{"formula": "YMg2Ga4", "sg": "C2/c", "xc": "r2SCAN", "interband part of Im ε(ω) at a photon energy of 0.5 eV": 62, "interband part of Im ε(ω) at a photon energy of 0.75 eV": 50, "interband part of Im ε(ω) at a photon energy of 1 eV": 38, "interband part of Im ε(ω) at a photon energy of 1.25 eV": 25, "interband part of Im ε(ω) at a photon energy of 1.5 eV": 23, "interband part of Im ε(ω) at a photon energy of 2 eV": 24}
{"formula": "CuNiPd2", "sg": "P4/mmm, tetragonal", "xc": "r2SCAN", "shear modulus [GPa]": 59, "elastic modulus (E) [GPa]": 159}
{"formula": "Sc2In3Ga3", "sg": "Pmmm", "xc": "r2SCAN", "spectral reflectance R(λ) at 450 nm [%]": 65, "spectral reflectance R(λ) at 550 nm [%]": 71, "spectral reflectance R(λ) at 633 nm [%]": 71, "spectral reflectance R(λ) at 650 nm [%]": 71}
{"formula": "AgCl3Li2", "sg": "Fdd2, orthorhombic", "xc": "r2SCAN", "Vzz at the Ag nucleus [×10²¹ V/m²]": 1.57, "EFG asymmetry (Ag)": 0.15}
{"formula": "face-centered cubic gold(100)/cubic lanthanum monotelluride (100) interface", "xc": "r²SCAN+rVV10", "W_sep [J m⁻²]": 1.85, "shortest film–substrate distance [Å]": 2.89, "ΔΦ (Au relative to LaTe) [eV]": 2.42}
{"formula": "AmBBaCuO5", "sg": "P4bm, tetragonal", "xc": "r²SCAN shifted to the HSE06 gap", "theoretical offset of the absorption onset above the band gap [eV]": 0.13, "photon energy at which the direct absorption coefficient reaches 10 μm⁻¹ [eV]": 2.66, "direct-transition absorption coefficient α(589 nm) [per μm]": 0.00, "η_max of an ideal 0.5 μm thick solar cell (direct transitions only) [%]": 10.9}
{"formula": "C14H18Ag2I4N2", "sg": "P-1, triclinic", "case": "C 1s core electrons, reference: graphite, in space group 194", "xc": "r2SCAN", "core-level binding energy referenced to the VBM [eV]": 284.89, "binding energy shift ΔEB [eV]": 0.49, "core-level shift excluding final-state screening [eV]": -0.32, "final-state relaxation component of ΔBE [eV]": 0.82}
{"formula": "CrO4Tl", "sg": "Pnma, orthorhombic", "xc": "r2SCAN", "conduction-band effective mass [m_0]": 3.60}
{"formula": "monolayer tin disulfide/tantalum disulfide", "xc": "r²SCAN+rVV10", "work per unit area to rigidly separate the interface [J m⁻²]": 0.242, "interlayer spacing at the contact [Å]": 3.31, "contact work function [eV]": 6.13, "shift of the vacuum level caused by the 2D overlayer [eV]": -0.0962}
{"formula": "AsBi2SbSn2Zn2", "sg": "P1, triclinic", "xc": "r2SCAN", "E_f [eV/atom]": -0.06}
{"formula": "Ca2Bi2Se5", "sg": "P-3m1", "case": "Sn on Bi's site, in the growth that favours it most", "xc": "r²SCAN+rVV10 with HSE06 band edges", "E_form at the VBM (q = +1) [eV]": -0.01, "E_form at the VBM (q = 0) [eV]": 0.48, "E_form at the VBM (q = -1) [eV]": 1.12}
{"formula": "Cl4NaOV", "sg": "C2, monoclinic", "case": "fixed NaTaOCl4 cell", "xc": "rVV10", "wavenumber of the lowest-lying optical phonon at the Brillouin zone centre (negative if imaginary) [1/cm]": -42.01}
{"formula": "InPbRh3S2", "sg": "R-3m, rhombohedral", "xc": "r2SCAN", "D(EF) with spin-orbit interaction [per eV per atom]": 0.23}
{"formula": "CuGaSe4Zn2", "sg": "I-4, tetragonal", "xc": "r2SCAN", "atomic volume [Å3/atom]": 22.3}
{"formula": "C5H8N4O4", "sg": "Cc, monoclinic", "xc": "r²SCAN+rVV10", "Bader partial charge averaged over C sites [e]": 1.41, "Bader partial charge averaged over H sites [e]": 0.42, "Bader partial charge averaged over O sites [e]": -1.25, "Bader partial charge averaged over N sites [e]": -1.34}
{"formula": "FrMgSb", "sg": "P4/nmm, tetragonal", "xc": "r²SCAN+rVV10", "electron effective mass mn* (density of states) [m_0]": 0.39, "conduction-band effective DOS at 300 K [cm^-3]": 6.2e+18, "ΔE to next CB [eV]": 0.31, "effective mass of holes [m_0]": 0.65, "mh* (DOS) [m_0]": 1.8, "effective density of states for holes at T = 300 K [cm^-3]": 6e+19}
{"formula": "IInO6Sr2", "sg": "C2/m, monoclinic", "xc": "r2SCAN", "shortest I–O bond length [Å]": 2.09, "shortest In–O bond length [Å]": 2.16, "shortest Sr–O bond length [Å]": 2.49}
{"formula": "Cu12Sb4S13", "sg": "I-43m", "xc": "LDA", "E_f [eV/atom]": -0.27, "experimental value": "formation enthalpy = -929.8 kJ/mol (powder, 298 K, EMF with a Cu+ solid electrolyte)"}
{"formula": "AgLi2PS3Se", "sg": "Cm, monoclinic", "xc": "r2SCAN", "D_calc [g/cm3]": 3.291, "average distance from each atom to its closest neighbor [Å]": 2.228, "a [Å]": 8.037, "lattice parameter b [Å]": 7.998, "lattice constant c [Å]": 6.490, "angle between the a and c axes of the conventional cell [degrees]": 127.5}
{"formula": "Np(PO4)F", "sg": "Pnma", "xc": "r²SCAN+U", "⟨V_Bader⟩(Np) [Å^3]": 15.7, "⟨V_Bader⟩(P) [Å^3]": 2.8, "⟨V_Bader⟩(O) [Å^3]": 15.5, "⟨V_Bader⟩(F) [Å^3]": 14.8}
{"formula": "CGaTi3", "sg": "Pm-3m, cubic", "xc": "r2SCAN", "D_calc [g/cm3]": 5.25, "energy above the lowest-energy combination of other phases [meV atom⁻¹]": 54, "crystal binding energy relative to isolated atoms [eV/atom]": 5.61, "DOS at the Fermi level [per eV per atom]": 0.56}
{"formula": "AlB4H20N", "sg": "Fddd, orthorhombic", "xc": "r²SCAN+rVV10 shifted to the HSE06 gap", "refractive index along the a axis at 589 nm": 1.59, "refractive index n along [010] at λ = 589 nm": 1.56, "real part of the refractive index for E ∥ c at 589 nm": 1.60}
{"formula": "CuLiSiTe4Tl2", "sg": "Ima2, orthorhombic", "xc": "r²SCAN+rVV10", "net magnetization [μ_B/atom]": 0.00}
{"formula": "O3SnW", "sg": "Cmcm, orthorhombic", "xc": "r²SCAN+rVV10", "net magnetization [μ_B/atom]": 0.00}